Task: estimate the r²SCAN+rVV10 result for the (110) surface of HgCd3Te4 (I-42m) (ending in HgCdTe2 over Cd2Te2 and, on the other side, ending in Cd2Te2 over HgCdTe2).
Answer: mean surface excess energy per unit area 0.34 J m⁻² and mean direction-averaged surface stress (tensile positive) 0.3 N/m

Task: estimate the r²SCAN+rVV10, without spin-orbit coupling, over all directions result for MgZn₂S₃ (Cmc2₁).
Answer: electron effective mass m* 0.24 m0

Task: estimate the r²SCAN shifted to the HSE06 gap result for Rb₂AgGaF₆ (Fm3̄m).
Answer: long-wavelength limit of the optical refractive index n∞ 1.51, high-frequency dielectric constant 2.27, refractive index n (λ = 589 nm) 1.52, Vd 77, threshold energy for direct absorption of 1 per micrometer 5.61 eV and theoretical offset of the absorption onset above the band gap 1.10 eV

Q: What does r2SCAN give for YNiAuSi₂ (I4̄m2)?
A: The mean atoms-in-molecules (AIM) basin volume for Y is 15.0 Å3, the mean atoms-in-molecules (AIM) basin volume for Ni is 14.0 Å3, the mean atoms-in-molecules (AIM) basin volume for Au is 22.1 Å3 and the mean atoms-in-molecules (AIM) basin volume for Si is 15.8 Å3.

Task: estimate the r2SCAN result for YScHf (Cmcm).
Answer: mean atoms-in-molecules (AIM) basin volume for Y 30.8 Å3, mean atoms-in-molecules (AIM) basin volume for Sc 15.6 Å3 and mean atoms-in-molecules (AIM) basin volume for Hf 32.9 Å3

Task: estimate the r2SCAN result for Cu2ZnSnS4 (I-4).
Answer: pressure derivative of the band gap 38.9 meV/GPa, theoretical bandgap volume deformation potential αV -3.00 eV, theoretical change in the smallest direct energy gap per unit volumetric strain -3.00 eV and bulk modulus (K) 77.2 GPa
As measured, Cu2ZnSnS4 (I-4) has a bulk modulus of 74 GPa (ordered kesterite, 300 K, high-pressure powder XRD).

Task: estimate the SCAN+rVV10 result for AgCuSn (Amm2).
Answer: theoretical band-gap energy 0.00 eV

Q: What does r²SCAN+rVV10 give for C₁₈H₁₅ClN₄O₂ (P1̄)?
A: The energy above the convex hull is 236 meV per atom, the crystal binding energy relative to isolated atoms is 5.12 eV per atom and the density ρ is 1.53 g/cm3.

Task: estimate the r2SCAN result for CaYMg₁₄ (P6̄m2).
Answer: interband ε2 at 3 eV 4.5 and interband ε2 at 5 eV 1.6

Task: estimate the r2SCAN result for La₂Ga₆Al (P3̄m1).
Answer: interband ε2 at 0.5 eV 80, interband ε2 at 0.75 eV 59, interband ε2 at 1 eV 50, interband ε2 at 1.25 eV 38, interband ε2 at 1.5 eV 35 and interband ε2 at 2 eV 31

Task: estimate the r²SCAN+rVV10 shifted to the HSE06 gap result for Ba₂SiTe₂Se₂ (P2₁/m).
Answer: RI at 589 nm (along b) 2.57, refractive index n for 589 nm light polarised nearly normal to the b–c plane 2.60 and n (λ = 589 nm, E at 3° to c) 2.76

Task: estimate the HISS result for TaMo (100) (C2/m) (15.9 Å film) (remark: doubtful: it includes the strain energy of another functional's geometry).
Answer: surface energy 3.37 J m⁻²

Q: What does PBEsol give for FeCo5Ge2 (I4/mmm)?
A: The average volume per atom is 11.0 A^3/atom.

Q: What does r2SCAN give for AgScO2 (P63/mmc)?
A: The pressure derivative of the band gap is 7.8 meV/GPa, the theoretical bandgap volume deformation potential αV is -1.04 eV, the theoretical change in the smallest direct energy gap per unit volumetric strain is -2.99 eV and the bulk modulus (K) is 133 GPa.

Task: estimate the r2SCAN result for Na₃BeAlSi₂O₈ (P2₁2₁2) (at 300 K).
Answer: frequency at 50% cumulative lattice thermal conductivity 60 cm^-1 and frequency at 90% cumulative lattice thermal conductivity 248 cm^-1

Task: estimate the r2SCAN result for a neutral B vacancy in Al₇BN₈ (Cm) (B-rich).
Answer: unrelaxed defect formation energy 9.10 eV and change in net magnetisation 3 μ_B

Q: What does r²SCAN+rVV10 give for Rb2Pu2TiSe6 (C2/m)?
A: The μ_0M_s is 0.34 T.

Q: What does r2SCAN give for Mo₂Rh₉Cu (P4/mmm)?
A: The Mo-4d N(EF) per eV per Mo atom is 0.52, the Rh-4d N(EF) per eV per Rh atom is 0.65 and the Cu-3d N(EF) per eV per Cu atom is 0.31.

Task: estimate the r²SCAN+rVV10, for one domain at 0 K result for ordered Mg₀.₅Cd₀.₅Se (P4̄m2).
Answer: absolute value of the piezoelectric charge constant d33 along the c axis 0.0 pC/N

Q: What does r²SCAN+SOC give for SrMgCu2Zn2 (P-3m1)?
A: The formation energy from the elements is -0.17 eV per atom.

Q: What does r²SCAN+D3(BJ) give for Mg₂In₂S₂Se₃ (P3̄m1)?
A: The lowest optical-branch frequency at the BZ center (negative for an imaginary mode) is 25.39 cm^-1.

Q: What does r2SCAN give for BaBAsO₅ (P3₁21)?
A: The mean atoms-in-molecules (AIM) charge on Ba is 1.70 e, the mean atoms-in-molecules (AIM) charge on B is 2.44 e, the mean atoms-in-molecules (AIM) charge on As is 2.82 e and the mean atoms-in-molecules (AIM) charge on O is -1.39 e.

Task: estimate the HSE06 result for Fe on Si's site in BaSiN2 (Cmce).
Answer: charge-state transition level (2+/1+) referenced to the VBM 0.03 eV, charge-state transition level (2+/1+) under the CBM 4.09 eV, charge-state transition level (1+/0) referenced to the VBM 0.51 eV, donor ionization energy (1+/0) 3.61 eV, acceptor ionization energy (0/1−) 1.02 eV and charge-state transition level (0/1−) under the CBM 3.10 eV

Task: estimate the r2SCAN result for NiAs-type scandium monotelluride (P6₃/mmc).
Answer: lattice constant a 4.157 Å and cell length c 6.869 Å
Experiment gives it a = 4.12, c = 6.748 Å (NiAs type).

Q: What does r²SCAN with HSE06 band edges give for YAgSe₂ (P2₁2₁2₁)?
A: The n-type pinning energy below the conduction band minimum is 1.14 eV.

Task: estimate the r²SCAN with HSE06 band edges result for N on O's site in Zn4P6ON12 (I-43m) (in equilibrium with the phases into which the crystal would decompose) (remark: further charges may be stable).
Answer: E_form at the VBM (q = 0) 2.08 eV and E_form at the VBM (q = -1) 3.07 eV

Q: What does r2SCAN give for Sr2Mg3AsP7 (Cm)?
A: The density ρ is 3.205 g/cm3, the average distance from each atom to its closest neighbor is 2.428 Å, the lattice constant a is 6.668 Å, the b lattice parameter is 11.81 Å, the cell length c is 7.525 Å and the interaxial angle β in the conventional cell is 109.3 deg.

Q: What does r²SCAN+rVV10 give for amorphous Ge₃₃Te₄₉S₁₈ (at.%) (remark: a learned potential made the glass)?
A: The density ρ is 4.78 g/cm3.

Task: estimate the r2SCAN result for SrYCuSe₂S (001) (Cmcm) (terminated by a half-occupied layer of SrCuS over Se).
Answer: occupied surface-state energy relative to the VBM 0.28 eV and isotropic part of the surface stress tensor (positive for tension) 0.0 N/m

Q: What does r2SCAN give for a neutral B vacancy in Sc₇BCl₁₂ (R3) (B-rich)?
A: The unrelaxed defect formation energy is 2.98 eV and the change in net magnetisation is 3 μ_B.

Task: estimate the PBEsol result for TaNbN (P3̄m1).
Answer: resistivity ρ at 300 K 14.3 micro-ohm cm

Q: What does HSE06 give for a neutral Ru vacancy (14-fold site) in Hf₃TaRu₄ (P4/mmm) (32-atom cell) (remark: doubtful)?
A: The electronic density of states near the Fermi level (within about 0.4 eV) is 0.278 states/eV per atom.